CdMg5O6 (space group No. 12), Li at the Cd position by r2SCAN with HSE06 band edges (remark: further charges may be stable) -> number of unpaired electrons in the 0 charge state 1, number of unpaired electrons in the -1 charge state 0.00
ZnCaBaAs2 (space group No. 36), (110) facet, 12.5 Å film by HSEsol -> theoretical min. direct gap 1.420 eV
NiCaAsH2 (space group No. 194) by r²SCAN -> ħω_p 4.78 eV, root-mean-square Fermi velocity 7.07 ×10⁵ m/s, λ × ρ0 15.5 ×10⁻¹⁶ Ω m², ωp,min 4.04 eV, Drude plasma energy (maximum over directions) 6.00 eV, best-axis ρλ 11.1 ×10⁻¹⁶ Ω m²
VNa3O3S (space group No. 161) by HSE -> theoretical minimum direct energy gap 4.37 eV
SnC2N2S2 (space group No. 2) by MN15-L -> theoretical VBM–CBM gap 2.60 eV; vs experimental value: optical gap 3.37 eV (powder, diffuse reflectance)
Ge2TeS (space group P21/m) by r²SCAN -> ΔEf -0.08 eV/atom
PbSnCl4 (space group No. 2) by GGA-PBEsol -> minimum optical phonon frequency ω_min at the Γ point (imaginary modes negative) 38.66 cm⁻¹, average electronic part of the relative permittivity 4.656, static refractive index n(0) averaged over directions 2.158
InMgCa3 (space group No. 63) by r²SCAN -> interband ε2 at 0.5 eV 79, interband ε2 at 0.75 eV 52, interband ε2 at 1 eV 32, interband ε2 at 1.25 eV 27, interband ε2 at 1.5 eV 15, interband ε2 at 2 eV 8.2
In2Ba2O5 (space group No. 25), (010) facet, outermost layer a half-occupied layer of InO, subsurface O, from the bulk band edges by r²SCAN -> CBM depth below vacuum 3.36 eV
CuPt2Cr (space group No. 139) by r²SCAN -> bulk modulus B 207 GPa
C6H10Br2HgN2S4 (space group No. 2) by r2SCAN+rVV10 -> mean N Bader volume 13.1 Å3, mean H Bader volume 5.7 Å3, mean Hg Bader volume 23.9 Å3, mean C Bader volume 8.7 Å3, mean S Bader volume 26.8 Å3, mean Br Bader volume 38.0 Å3
ZrPd2Ge (space group No. 63) by r²SCAN -> unscreened Drude plasma energy 3.97 eV, lowest unscreened intraband plasma energy over electric-field directions 3.22 eV, energy of the lowest plasmon mode 16.41 eV, fraction of incident sunlight absorbed by an opaque specimen 46 %, VLT (10 nm film) 21 %, hyperbolic spectral bandwidth Δ(ħω) 0.00 eV
IrZrAs (space group No. 215) by PET-OMat-S (machine-learned potential) -> isotropic aggregate VS 2.272 km s⁻¹, Debye temperature derived from elastic moduli 277.8 K
Zn3Y2Mg (space group No. 164) by DFT-LDA -> density of states within about 0.4 eV of the Fermi energy 0.530 states/eV per atom
PaBiSrO2 (space group No. 107) by r²SCAN -> electron effective mass in the ab plane 2.5 mₑ, effective electron mass in the c direction 3.9 mₑ
LaRh (space group Cmcm) by vdW-DF-cx -> a 3.930 Å, b 11.141 Å, unit-cell parameter c 4.154 Å